Computed values

* La3Pd4Ge4 (#71): PBEsol resistivity ρ at 300 K 86 μΩ-cm
* PdCu3 (P63/mmc): r2SCAN resistivity ρ at 300 K 3 μΩ-cm
* Mn3Pt (P-4m2): PBEsol resistivity ρ at 300 K 89 μΩ-cm; vs experiment: Mn3Pt (cubic L1_2, Pm-3m): resistivity 65 μΩ cm (single crystal, 300 K, electrical transport)
* AuInSn (P63mc): r2SCAN resistivity ρ at 300 K 25 μΩ-cm
* Mg4PdAg2 (#166): PBEsol resistivity ρ at 300 K 7 μΩ-cm
* La2AgAl7 (#115): r2SCAN resistivity ρ at 300 K 51 μΩ-cm
* ZrTa2Al4 (I4/mmm): r2SCAN (remark: doubtful) resistivity ρ at 300 K 36 μΩ-cm
* Pd2AgGa (#123): r2SCAN resistivity ρ at 300 K 5 μΩ-cm
* ThCo (Cmcm): r2SCAN resistivity ρ at 300 K 18 μΩ-cm
* Nb6CN5 (#155): r2SCAN resistivity ρ at 300 K 23 μΩ-cm
* YAuSn (P63mc): r2SCAN resistivity ρ at 300 K 49 μΩ-cm
* NaCl-type ScSb: r2SCAN resistivity ρ at 300 K 17 μΩ-cm